Calculated properties

| Formula | Space group | Case | Method | Remark | Result | expt. |
|---|---|---|---|---|---|---|
| (H3O)2SO4·6H2O | Cc | - | r²SCAN+rVV10 shifted to the HSE06 gap | - | direct absorption edge (α = 1 μm⁻¹) 8.10 eV; calculated energy difference ΔE (absorption onset minus band gap) 0.94 eV; direct absorption edge (α = 10 μm⁻¹) 9.08 eV; absorption coefficient at 589 nm from direct transitions 0.00 per μm; ideal solar cell efficiency η (thickness L = 0.5 μm, direct absorption) 0.0 % | - |
| NiRhPtSn | F-43m | - | r²SCAN | - | unscreened free-carrier plasma energy ħω_p 4.19 eV; energy of the lowest plasmon mode 18.80 eV; solar-weighted absorptance of an optically thick sample 45 %; luminous transmittance of a 10 nm thick film 25 %; mean imaginary dielectric constant ε₂ due to interband transitions at wavelengths of 800 to 2500 nm 31 | - |
| C16H2O6N16Se18S2 | P-1 | - | r²SCAN+D4 | - | crystal density 3.10 g/cm3; formation energy ΔE_cp relative to the most competing phases 433 meV atom⁻¹ | - |
| SrSn4Te5 | Immm | - | r²SCAN + SOC | The undoped crystal's own electrons and holes change the coefficient by 10 μV/K or more up to 10¹⁸ per cm³ at 600 K and up to 10¹⁹ at 900 K, and the second set's often at heavier doping and lower temperature too. Those values hang on the gap, and on giving electrons and holes the same relaxation time. r2SCAN usually makes a gap too narrow. HSE06 gives these bands a gap of 0.48 eV | σ_cc/τ at zero doping and T = 300 K 0.00069 ×10¹⁸ per Ω m s; σ_cc/τ at zero doping and T = 600 K 0.055 ×10¹⁸ per Ω m s; σ_cc/τ at zero doping and T = 900 K 0.37 ×10¹⁸ per Ω m s | - |
| Hf4PdC3 | P6_3/mmc | temperature: 500 | r²SCAN | without scattering by electrons; metallic, and in good metals electrons carry most of the heat; the lattice part leaves out scattering by electrons, so may be too high | LTC in the direction of easiest heat flow at 500 K from the phonon Boltzmann equation at the r2SCAN level 5.37 W/mK; isotopically pure average lattice thermal conductivity at 500 K (r2SCAN, BTE) 4.35 W/mK; a-axis lattice thermal conductivity at 500 K (r2SCAN, phonon BTE) 5.37 W/mK; component of the lattice thermal conductivity tensor along b at 500 K (DFT-r2SCAN, BTE) 5.37 W/mK; κ_ph ∥ c (500 K, BTE, r2SCAN) 2.07 W/mK | - |
| Na2Al(OH)4Cl | P4/nmm | electrons | r²SCAN + SOC | - | S (300 K, doping 1e+18 cm⁻³) -395 uV/K; S (300 K, doping 1e+19 cm⁻³) -205 uV/K; S (300 K, doping 1e+20 cm⁻³) -64 uV/K | - |
| MgSiO3 | Pbcn | - | SCAN | - | volume 10.6 Å^3/atom | volume = 10.76 Å³/atom (298 K, diffraction) |
| ordered BaTe0.2S0.8 | C2/m | - | r²SCAN+rVV10 | - | ΔE_hull 28 meV atom⁻¹; E_coh 4.95 eV/atom; crystal density 4.53 g/cm3; formation energy E_f calculated with spin–orbit coupling (SOC) -2.353 eV/atom | - |
| Hg3Zn4Te7 | P1 | Hg-site Al (Al_{Hg}) (site 1 of 3), 1 out of 6 | r²SCAN+D3(BJ)+SOC | - | calculated largest eigenvalue gap in the neighborhood of the Fermi level 0.492 eV; calculated gap between the highest occupied and lowest unoccupied levels 0.000 eV | - |
| Sr2ZnNpO6 | C2/m | - | r²SCAN | - | Np-site μ_spin magnitude (incl. SOC) 0.94 Bohr magnetons | - |
| Hf2MnGa3 | P6_3/mmc | - | r²SCAN | - | largest sphere-integrated spin magnetic moment 3.36 Bohr magnetons; stabilization energy of the best altermagnetic state over the best competing magnetic state -80 meV per magnetic atom | - |
| Na2MnGeF6 | R3 | - | r²SCAN+U shifted to the HSE06 gap | - | direct absorption edge (α = 1 μm⁻¹) 5.21 eV; calculated energy difference ΔE (absorption onset minus band gap) 0.66 eV; direct absorption edge (α = 10 μm⁻¹) 5.50 eV; absorption coefficient at 589 nm from direct transitions 0.00 per μm; ideal solar cell efficiency η (thickness L = 0.5 μm, direct absorption) 0.0 % | - |
| Zr4IrSi | P4/mcc | - | r²SCAN | - | average net Bader charge per Zr atom 0.97 e; average net Bader charge per Ir atom -2.15 e; average net Bader charge per Si atom -1.75 e | - |
| Sc32CuSb31 | Im-3m | - | r²SCAN | - | calculated energy gap 0.00 eV | - |
| Ge4Te9 | Pca21 | - | r²SCAN+rVV10 | - | bulk elastic modulus 14 GPa | - |
| SmRh3C | Pm-3m | - | PBEsol | - | magnetization M 1.03 μ_B/atom | - |
| TiTaMoIr | F-43m | - | PET-OMat-S (machine-learned potential) | - | lowest q = 0 optical phonon frequency ν_opt (minus sign if imaginary) 153.6 1/cm | - |
| V3FeRu2 | P4/mmm | - | r²SCAN | - | Bader volume averaged over V sites 9.7 Å³; Bader volume averaged over Fe sites 13.6 Å³; Bader volume averaged over Ru sites 17.7 Å³ | - |
| phi-AgIn2 | I4/mcm | Au substituting for In, 1 in 16 | r²SCAN+rVV10 | - | substitutional energy 0.12 eV | - |
| BaGa4O7 | Pmn21 | N on O's site, site 4b at 0.23 0.85 0.36, in the growth that favours it most | r²SCAN with HSE06 band edges | - | energy of formation for net charge +1 with the electron chemical potential at the VBM 1.47 eV; energy of formation for net charge 0 with the electron chemical potential at the VBM 2.33 eV; energy of formation for net charge -1 with the electron chemical potential at the VBM 4.38 eV | - |
| InVSbF6 | P3 | - | r²SCAN+U+rVV10 and HSE06 | - | largest squared electromechanical coupling factor for thickness-shear vibration 16.8 %; highest transverse thin-film piezoelectric coefficient e_31,f 1.07 C m⁻²; max. energy harvesting FoM 7.4 GPa | - |
| La5As4Br | I4/m | - | r²SCAN+rVV10 | - | Bader volume averaged over La sites 23.5 Å³; Bader volume averaged over As sites 35.7 Å³; Bader volume averaged over Br sites 31.6 Å³ | - |
| chalcopyrite AgGaS2 | I-42d | Ag and Ga on each other's sites, charge: 0 | r²SCAN | - | energy required to interchange two atoms on nearby lattice sites 1.85 eV | - |
| FeS2O6 | P-1 | - | r²SCAN+U | - | bulk elastic modulus 34 GPa | - |
| amorphous SiBAlON (22 at.% Si, 11.4 at.% B, 5.9 at.% Al, 42.5 at.% O and 18.2 at.% N) | - | - | r²SCAN+rVV10 | a learned potential made the glass | mass per unit volume 2.376 g/cm3; Young's modulus 95.005 GPa; average cation coordination number 3.690; average bond length d_avg 1.625 Å; energy of formation -2.234 eV/atom | - |
| Pt7Ag6 | R-3m | neutral Ag-on-Pt antisite (Ag_{Pt}) (6-fold site), simulation box of 52 atoms | r²SCAN | - | mean outward relaxation of the nearest neighbours around the defect 0.093 Å; maximum host-atom displacement 0.123 Å | - |
| BaAl(BO3)F2 | P-62c | Al-site vanadium | HSE06 | - | (−2/−1) thermodynamic transition level above the valence band edge 8.17 eV; (−2/−1) thermodynamic transition level below the conduction band edge 0.13 eV | - |
| Heusler Ni2MnSn | - | - | r²SCAN | - | G 46.4 GPa; Young's modulus 126 GPa; Poisson ratio (ν) 0.36; crystal density 8.86 g/cm3; incompressibility K 153 GPa; universal elastic anisotropy (A_U) 5.1 | - |
| V2O3 | Pbca | - | r²SCAN+U shifted to the HSE06 gap | - | calculated energy difference ΔE (absorption onset minus band gap) 0.04 eV; direct absorption edge (α = 10 μm⁻¹) 2.43 eV; absorption coefficient at 589 nm from direct transitions 0.00 per μm; ideal solar cell efficiency η (thickness L = 0.5 μm, direct absorption) 18.2 % | - |
| MnSb2O6Se | C2/c | - | r²SCAN+U shifted to the HSE06 gap | - | refractive index n_b at 589 nm 2.11; refractive index at 589 nm for light polarized at 49° to a 2.21; refractive index n for 589 nm light polarised at 36° to the c axis 2.23 | - |
| Zr6RhSb2 | P31m | neutral Zr vacancy (13-fold site), 27-atom cell, from the pure elements | r²SCAN | - | E_f 2.90 eV | - |
| YCu2O4 | C2/c | - | r²SCAN | - | crystal density 6.13 g/cm3; formation energy ΔE_cp relative to the most competing phases -47 meV atom⁻¹; E_coh 5.23 eV/atom | - |